DFT results

At the r2SCAN+rVV10 level, Ga2SnTe (I-42d) (at 300 K) shows a median mean free path of heat-carrying phonons of 150 nm, a median group velocity of heat-carrying phonons of 2.0 km s⁻¹ and a κ-weighted median phonon relaxation time of 92 ps.

According to PBEsol+SOC, EuAg2Si2 (I4/mmm) has a D(E) averaged from about 0.2 eV below to about 0.2 eV above E_F of 1.125 states/eV per atom, a maximum spin magnetic moment on a single atom of 6.398 Bohr magnetons and a max. abs. orbital moment on a single atom of 0.521 Bohr magnetons.

At the HSE06 level, Li3ReH8 (Cm) shows a calculated energy gap of 3.4 eV.

According to r2SCANh, HfSnO4 (P2/c) has a static k value of 16.

According to r2SCAN, Nb2VW8 (C2/m) has a DOS at E_F with SOC of 0.40 per eV per atom and an atomization energy per atom with SOC of 7.15 eV/atom.

According to Stillinger-Weber (force field), Cd6S3SeTe2 (P3m1) (remark: without LO-TO splitting) has a highest phonon wavenumber at q = 0 (without LO–TO splitting) of 361 cm-1.

At the r2SCAN level, beta-Sn (I41/amd) shows a bare intraband plasma frequency ħω_p of 9.06 eV, a lowest unscreened intraband plasma energy over electric-field directions of 8.52 eV, an energy of the lowest-lying plasmon of 13.77 eV, a quasi-static Q_LSPR (−ε_1/ε_2) at 633 nm of 1.2, a percentage of solar radiation absorbed by an opaque slab of 17 % and a light transmittance τ_v of a 10 nm layer of 12 %.

According to r2SCAN, CaCu2GeSi (I4mm) has an interband ε_2 at 0.5 eV of 25, an interband ε_2 at 0.75 eV of 22, an interband ε_2 at 1 eV of 15, an interband ε_2 at 1.25 eV of 11, an interband ε_2 at 1.5 eV of 9.0 and an interband ε_2 at 2 eV of 7.8.

According to r2SCAN+rVV10, C4H4N6S4Zn (P212121) has a CBM effective mass of 3.20 m_0.

According to r2SCAN, LiCa2AlSi2 (Ibam) has a heat of formation of -0.5 eV/atom.

At the r2SCAN level, GdRh3Si2 (P6/mmm) shows a compression modulus of 188 GPa.

According to HSE06, Hf incorporated on the Ge site in germanium-oxygen glass (33.3 at.% Ge and 66.7 at.% O) (remark: this method missed its lab check; a learned potential made the glass) has a σ of the vertical level E − E_V over sites, q = +1 → 0 of 0.47 eV.

According to r2SCAN with HSE06 band edges, a Nb-site vacancy in GaNbO4 (C2/m) (remark: further charges may be stable) has a (5-/2-) level relative to the valence band maximum of 3.46 eV and a (5-/2-) level's depth below the conduction band minimum of 1.66 eV.

According to Boltzmann equation in r2SCAN+rVV10, ordered Mg0.8Zn0.2Te (R3m) has a r2SCAN BTE coherent share of κ_lat at 300 K of 1.23 %, a max-to-min anisotropy ratio of the phonon thermal conductivity at 300 K from r²SCAN BTE calculations of 1.19, a smallest principal value of the lattice thermal conductivity tensor at 300 K from the Boltzmann transport equation with r²SCAN of 7.61 W m-1 K-1, a r2SCAN BTE mode-averaged phonon linewidth normalized by frequency at 300 K of 0.97 % and a direction-averaged lattice thermal conductivity κ_L at 300 K from dispersion-corrected r2SCAN of 8.6 W m-1 K-1.

At the r2SCAN level, NaInSi2O6 clinopyroxene shows a compression modulus of 110 GPa. When NaInSi2O6 (C2/c) is measured, the bulk modulus is 109 GPa (single crystal, single-crystal X-ray diffraction in a diamond anvil cell to 7.83 GPa).

At the r2SCAN+rVV10 level, Cs2BaCu2Cl6 (C2/m) shows a number of electrons in occupied 5p states per Cs atom of 6.0, a VBM-referenced center of mass of the occupied Cs 5p partial DOS of -8.28 eV, a number of electrons in occupied 5p states per Ba atom of 6.0, a VBM-referenced center of mass of the occupied Ba 5p partial DOS of -12.67 eV, a number of electrons in occupied 3d states per Cu atom of 9.8 and a VBM-referenced center of mass of the occupied Cu 3d partial DOS of -0.76 eV.

According to r2SCAN with HSE06 band edges, Co incorporated on the Ru sublattice in NaYRuH6 (F-43m) (in the growth that favours it most) (remark: further charges may be stable) has a formation energy (E_F = E_g/2) of 0.07 eV.

At the r2SCAN level, D022 HfAl3 shows a N(E_F) of 0.29 per eV per atom.

At the r2SCAN level, CaLa2Au8 (C2/m) shows a hyperbolic window width of 0.00 eV and an interband ε_2 averaged over 800–2500 nm of 43.

According to r2SCAN, PdCu2Sn4(10-11) surface (R-3m) (11.0 Å film) has a D(E) averaged from about 0.2 eV below to about 0.2 eV above E_F of 0.387 states/eV per atom.

At the r2SCAN level, Cu4Au2Al (I4/mmm) shows a ρ × λ (worst axis) of 12.7 ×10⁻¹⁶ Ω m².

At the v2-sregTM level, Mg4AgCu(100) surface (I422) (16.2 Å film) shows a D(E) averaged from about 0.2 eV below to about 0.2 eV above E_F of 0.403 states/eV per atom.

According to HISS, a neutral Ca-site vacancy (next to 1 Al, 6 Ca and 7 Mg) in Ca6Mg5Al (C2/m) (24-atom cell) has a D(E) averaged from about 0.4 eV below to about 0.4 eV above E_F of 0.580 states/eV per atom.

At the r2SCAN+rVV10 level, KTlSiSe3 (C2/m) shows a m_e* along b of 0.57 m_0, an electron effective mass at 6° from [10−1] of 1.0 m_0 and an electron effective mass at 15° from [101] of 2.4 m_0.

At the r2SCAN+rVV10 with HSE06 band edges level, I on Te's site in rhombohedral Sb2Te3 (R-3m) (site 6c at 0 0 0.21, in the growth that favours it most) (remark: further charges may be stable) shows a charge-state +1 formation energy (E_F at the VB maximum) of 0.68 eV and a charge-state 0 formation energy (E_F at the VB maximum) of 1.12 eV.

At the r2SCAN level, ordered Mg0.5Zn0.5SiAs2 (I-4) shows a density of 4.12 g/cc, an energy above the convex hull of competing phases of 14 meV atom⁻¹ and a cohesive energy of 3.34 eV/atom.

At the r2SCAN level, La2ScPt2 (P4/mbm) shows a net spin moment of 0.1 μ_B/atom.

At the PET-MAD-S 1.6 (machine-learned potential) level, Ge2Sb2Se5 (Cm) shows a V/N of 27 A^3/atom.

At the r2SCAN+rVV10 shifted to the HSE06 gap level, Cu3InTiTe4 (P21/m) shows a static refractive index n(0) of 3.44, a high-frequency dielectric constant of 11.8, an index of refraction at 589 nm of 4.77, a Δn(λ → ∞) of 0.275, a birefringence (λ = 589 nm) of 1.005 and an optical absorption edge at 1 μm⁻¹ (direct transitions only) of 1.54 eV.

According to r2SCAN, Cu7Zn4Ge (P-1) has a mean net atomic charge of Cu from Bader analysis of -0.08 e, a mean net atomic charge of Zn from Bader analysis of 0.18 e and a mean net atomic charge of Ge from Bader analysis of -0.13 e.

At the r2SCAN level, Sr4CaSi2 (Pmc21) (remark: the magnetic order is undecided) shows a net spin moment of 0.1 μ_B/atom.

According to an estimate of Ce³⁺'s light (r2SCAN+U ΔSCF and a learned potential's force constants, scaled to measurement), CaY2BeO5 (P21/c) has a predicted energy of the 5d–4f luminescence of Ce³⁺ of 2.36 eV.